First-principles data

* tetragonal TiTaAl2 (I4/mmm): PET-OMat-S (machine-learned potential) elastic constant C44 125.0 GPa, Poisson's ratio (Hill average) 0.279
* alpha-molybdenum diboride (P6/mmm), external pressure of 15 GPa: PET-OMAD-S (machine-learned potential) elastic constant C44 201.0 GPa, Poisson's ratio (Hill average) 0.243, longitudinal speed of sound in a polycrystal 8.784 km/s, transverse speed of sound in a polycrystal 5.121 km/s, elastic Debye temperature 839.6 K; vs expt.: MoB2 (phase not stated) at ambient pressure: Debye temperature 534 K (calorimetric, low temperature, acoustic modes only convention, low-temperature heat capacity)
* hafnon (hafnium orthosilicate): PBEsol elastic constant C44 112.2 GPa, Poisson's ratio (Hill average) 0.296, longitudinal speed of sound in a polycrystal 7.394 km/s, transverse speed of sound in a polycrystal 3.982 km/s, elastic Debye temperature 600.7 K
* hcp Mg (P63/mmc): PET-OMAD-S (machine-learned potential) elastic constant C44 18.27 GPa, Poisson's ratio (Hill average) 0.266, longitudinal speed of sound in a polycrystal 5.853 km/s, transverse speed of sound in a polycrystal 3.303 km/s, elastic Debye temperature 388.0 K; vs expt.: C44 16.4 GPa (hcp, single crystal), Poisson's ratio 0.29 (polycrystal, 295 K), longitudinal speed of sound 5.74 km/s (ultrasonic), transverse speed of sound 3.05 km/s (drawn, annealed), Debye temperature 320 K (calorimetric, from Cv measurements)
* zinc-blende aluminum arsenide (F-43m), external pressure of 2 GPa: PBEsol elastic constant C44 52.22 GPa, Poisson's ratio (Hill average) 0.289, longitudinal speed of sound in a polycrystal 5.937 km/s, transverse speed of sound in a polycrystal 3.236 km/s, elastic Debye temperature 381.8 K; vs expt.: AlAs (F-43m) at ambient pressure: longitudinal speed of sound 5.7 km/s (approximate, derived from GaAs/AlAs superlattice line frequencies with elastic model, along growth axis, Raman folded acoustic phonons); AlAs (sphalerite, F-43m) at ambient pressure: Debye temperature 400 K; AlAs (zinc blende, F-43m) at ambient pressure: C44 57.2 GPa (300 K); AlAs (zincblende, F-43m) at ambient pressure: Poisson's ratio 0.3
* hexagonal BaLi5 (P6/mmm): MACE-MPA-0 (machine-learned potential) elastic constant C44 8.46 GPa, Poisson's ratio (Hill average) 0.248, longitudinal speed of sound in a polycrystal 3.550 km/s, transverse speed of sound in a polycrystal 2.054 km/s, elastic Debye temperature 221.8 K
* hexagonal VTa3N4 (P-6m2): PBEsol elastic constant C44 247.0 GPa, Poisson's ratio (Hill average) 0.211, longitudinal speed of sound in a polycrystal 7.207 km/s, transverse speed of sound in a polycrystal 4.359 km/s, elastic Debye temperature 663.2 K
* NiH (Fm-3m): PBE elastic constant C44 77.34 GPa, Poisson's ratio (Hill average) 0.348, longitudinal speed of sound in a polycrystal 6.132 km/s, transverse speed of sound in a polycrystal 2.957 km/s, elastic Debye temperature 531.9 K; vs expt.: Debye temperature 366 K
* trigonal ordered Mo0.5W0.5AlN2 (P3m1), 1/1 SL: SevenNet-l3i5 (machine-learned potential) elastic constant C44 42.00 GPa
* trigonal MgCdZnS3 (P3m1): PET-OMAD-S (machine-learned potential) elastic constant C44 16.60 GPa, Poisson's ratio (Hill average) 0.353, longitudinal speed of sound in a polycrystal 4.884 km/s, transverse speed of sound in a polycrystal 2.326 km/s, elastic Debye temperature 277.5 K
* trigonal Hf2TiCN2 (P-3m1): PET-OMat-S (machine-learned potential) elastic constant C44 172.6 GPa, Poisson's ratio (Hill average) 0.227, longitudinal speed of sound in a polycrystal 6.529 km/s, transverse speed of sound in a polycrystal 3.878 km/s, elastic Debye temperature 569.5 K
* Zn2STe (P3m1), -3% biaxial strain in the (0001) plane: PBEsol elastic constant C44 19.92 GPa, energy relative to the unstrained cell 18.39 meV/atom, mean in-plane stress, positive in tension -3.982 GPa, Poisson's ratio (Hill average) 0.335, longitudinal speed of sound in a polycrystal 4.483 km/s, transverse speed of sound in a polycrystal 2.234 km/s
* rhombohedral NaYSe2 (R-3m): PET-OMAD-S (machine-learned potential) elastic constant C44 21.74 GPa, Poisson's ratio (Hill average) 0.234, longitudinal speed of sound in a polycrystal 3.987 km/s, transverse speed of sound in a polycrystal 2.348 km/s, elastic Debye temperature 265.1 K
* tetragonal RhPtAl2 (P4/mmm): PBE elastic constant C44 89.44 GPa
* delafossite CuAlO2 (R-3m): PET-OMAD-S (machine-learned potential) elastic constant C44 33.42 GPa, Poisson's ratio (Hill average) 0.313, longitudinal speed of sound in a polycrystal 7.415 km/s, transverse speed of sound in a polycrystal 3.866 km/s, elastic Debye temperature 599.4 K
* trigonal magnesium antimonide (P-3m1): PBEsol elastic constant C44 17.44 GPa, Poisson's ratio (Hill average) 0.314, longitudinal speed of sound in a polycrystal 4.178 km/s, transverse speed of sound in a polycrystal 2.175 km/s, elastic Debye temperature 245.2 K; vs expt.: longitudinal speed of sound 3.79 km/s, transverse speed of sound 1.98 km/s, Debye temperature 241 K (single crystal, calorimetric, T^3 term of low-temperature heat capacity)
* HfVWC2 (R3m): PET-OMat-S (machine-learned potential) elastic constant C44 118.8 GPa, Poisson's ratio (Hill average) 0.264, longitudinal speed of sound in a polycrystal 5.804 km/s, transverse speed of sound in a polycrystal 3.287 km/s, elastic Debye temperature 473.9 K
* tetragonal Pt6InBi (P4/mmm): PET-MAD-S 1.6 (machine-learned potential) elastic constant C44 70.35 GPa, Poisson's ratio (Hill average) 0.352, longitudinal speed of sound in a polycrystal 3.728 km/s, transverse speed of sound in a polycrystal 1.780 km/s, elastic Debye temperature 232.1 K
* cubic AgAl3 (Pm-3m): PBEsol elastic constant C44 14.37 GPa, Poisson's ratio (Hill average) 0.382, longitudinal speed of sound in a polycrystal 5.066 km/s, transverse speed of sound in a polycrystal 2.211 km/s, elastic Debye temperature 292.5 K
* hexagonal InPd2Sb (P-6m2): PET-MAD-S 1.6 (machine-learned potential) elastic constant C44 58.72 GPa, Poisson's ratio (Hill average) 0.417
* rhombohedral zinc germanium nitride (R-3m): PET-MAD-S 1.6+D3(BJ) (machine-learned potential) elastic constant C44 68.25 GPa, Poisson's ratio (Hill average) 0.288, longitudinal speed of sound in a polycrystal 7.129 km/s, transverse speed of sound in a polycrystal 3.888 km/s, elastic Debye temperature 612.4 K
* trigonal Hf2ZrC3 (P-3m1): PET-OMAD-S (machine-learned potential) elastic constant C44 178.9 GPa, Poisson's ratio (Hill average) 0.221, longitudinal speed of sound in a polycrystal 6.310 km/s, transverse speed of sound in a polycrystal 3.779 km/s, elastic Debye temperature 537.7 K
* tetragonal ordered Sc0.75Al0.25N (I4/mmm): PET-OMAD-S (machine-learned potential) elastic constant C44 174.3 GPa, Poisson's ratio (Hill average) 0.197, longitudinal speed of sound in a polycrystal 10.03 km/s, transverse speed of sound in a polycrystal 6.161 km/s, elastic Debye temperature 923.7 K
* trigonal SrZn2N2 (P-3m1): PET-OMAD-S (machine-learned potential) elastic constant C44 86.54 GPa, Poisson's ratio (Hill average) 0.222, longitudinal speed of sound in a polycrystal 6.083 km/s, transverse speed of sound in a polycrystal 3.638 km/s, elastic Debye temperature 507.6 K
* Sr2Bi (I4/mmm): PBEsol elastic constant C44 17.00 GPa, Poisson's ratio (Hill average) 0.209, longitudinal speed of sound in a polycrystal 3.092 km/s, transverse speed of sound in a polycrystal 1.876 km/s, elastic Debye temperature 183.7 K
* delafossite CuRhO2 (R-3m): PET-OMat-S (machine-learned potential) elastic constant C44 12.04 GPa, Poisson's ratio (Hill average) 0.404, longitudinal speed of sound in a polycrystal 5.389 km/s, transverse speed of sound in a polycrystal 2.164 km/s, elastic Debye temperature 318.9 K
* rhombohedral ordered GaP0.5As0.5 (R-3m): PET-OMat-S (machine-learned potential) elastic constant C44 39.19 GPa, Poisson's ratio (Hill average) 0.328, longitudinal speed of sound in a polycrystal 4.607 km/s, transverse speed of sound in a polycrystal 2.332 km/s, elastic Debye temperature 295.0 K
* tetragonal ordered Si0.5Ge0.25Sn0.25 (P-4m2), -0.5% biaxial strain parallel to (001): PBEsol elastic constant C44 55.84 GPa, energy relative to the unstrained cell 0.468 meV/atom, mean in-plane stress, positive in tension -0.638 GPa, Poisson's ratio (Hill average) 0.236, longitudinal speed of sound in a polycrystal 5.553 km/s, transverse speed of sound in a polycrystal 3.264 km/s
* hexagonal close-packed aluminum: SevenNet-l3i5 (machine-learned potential) elastic constant C44 13.53 GPa, Poisson's ratio (Hill average) 0.392, longitudinal speed of sound in a polycrystal 5.986 km/s, transverse speed of sound in a polycrystal 2.521 km/s, elastic Debye temperature 333.4 K; vs expt.: Al (Fm-3m): transverse speed of sound 3040 m/s, or 3.04 km/s (298 K, rolled); Al (face-centered cubic, Fm-3m): Poisson's ratio 0.34; Al (phase not stated): longitudinal speed of sound 6.42 km/s (rolled, isotropic), Debye temperature 390 K (100 to 300 K, calorimetric, chosen to fit specific heat at 100-300 K)
* tetragonal ordered Sn0.25Si0.25Ge0.5 (P-4m2): PET-OMAD-S (machine-learned potential) elastic constant C44 35.88 GPa, Poisson's ratio (Hill average) 0.295, Vickers hardness (empirical estimate) 4.289 GPa, longitudinal speed of sound in a polycrystal 4.455 km/s, transverse speed of sound in a polycrystal 2.402 km/s, elastic Debye temperature 274.4 K
* CdZrO3 (R3c): MACE-MPA-0 (machine-learned potential) elastic constant C44 59.96 GPa
* rhombohedral Pb3CdTe4 (R-3m): PET-OMAD-S (machine-learned potential) elastic constant C44 25.37 GPa, Poisson's ratio (Hill average) 0.330, longitudinal speed of sound in a polycrystal 2.809 km/s, transverse speed of sound in a polycrystal 1.414 km/s, elastic Debye temperature 149.2 K